Computed values

Q: What does PBEsol give for Nb (Im-3m) (+2% biaxial strain in the (001) plane)?
A: The mean atomic volume is 17.7 A^3/atom.
In experiments on unstrained Nb (Im-3m), the volume is 18.56 Å³/atom (diffraction).

Q: What does r²SCAN give for hexagonal zirconium copper germanide (Zr3Cu4Ge2) (P-62m)?
A: The r2SCAN electron-phonon resistivity at 300 K in the lowest-resistivity direction, including any SOC correction is 72.71 μΩ cm.

Task: estimate the r²SCAN result for orthorhombic NaBaPt2Pb4 intermetallic (Amm2).
Answer: Ba 5d projected DOS at the Fermi level (states/eV per Ba atom) 0.34, Pt 5d projected DOS at the Fermi level (states/eV per Pt atom) 0.20, Pb 6s projected DOS at the Fermi level (states/eV per Pb atom) 0.045 and Pb 6p projected DOS at the Fermi level (states/eV per Pb atom) 0.37

Q: What does r2SCAN+rVV10 with HSE06 band edges give for Se_S in Janus SnSeS (under the most favorable growth conditions for the defect)?
A: The defect formation energy at the valence band maximum (q = +2) is 0.24 eV, the defect formation energy at the valence band maximum (q = +1) is -0.08 eV and the defect formation energy at the valence band maximum (q = 0) is 0.01 eV.

Q: What does r²SCAN give for tetragonal thulium osmium silicide (TmOs2Si2) (I4/mmm) (remark: metallic, and in good metals electrons carry most of the heat)?
A: The Wiedemann–Franz estimate of κe at T = 300 K is 37 W m-1 K-1, the K/μ is 2.10, the longitudinal wave speed cL is 4.98 km/s, the transverse acoustic velocity is 2.69 km/s, the Debye sound velocity vD is 3.00 km/s, the θ_Debye is 351 K and the minimum lattice contribution to the thermal conductivity is 0.89 W m-1 K-1.

Task: estimate the PBEsol result for CaAg (Cmcm) (on the lattice of YAg) (remark: without LO-TO splitting).
Answer: top zone-centre optical mode 206 cm^-1

Task: estimate the r²SCAN result for TiMn3Pt12 (P4/mmm).
Answer: mean atomic volume 15.0 A^3/atom

Task: estimate the LAK result for tetragonal Pb2Mg2SeTe3 (P-4m2).
Answer: directionally averaged hole effective mass (harmonic mean) 0.691 m₀

Q: What does BLYP give for monoclinic Ca2BiSbO6 (C2/m) (remark: doubtful: it includes the strain energy of another functional's geometry)?
A: The ΔEf is -2.09 eV atom⁻¹.

Q: What does r²SCAN give for monoclinic Ca6O5F (C2/m)?
A: The calculated band gap is 0.00 eV.

Q: What does PET-MAD-S 1.6+D3(BJ) (machine-learned potential) give for triclinic Al4Te4BrClI2 (P1)?
A: The compression modulus is 12 GPa.

Task: estimate the r²SCAN result for orthorhombic BiGa2OF7 (Imm2).
Answer: E_above_hull 66 meV atom⁻¹, cohesive energy (E_coh) 4.15 eV atom⁻¹, ρ_calc 5.30 g/cm3 and E_form (SOC) -2.555 eV atom⁻¹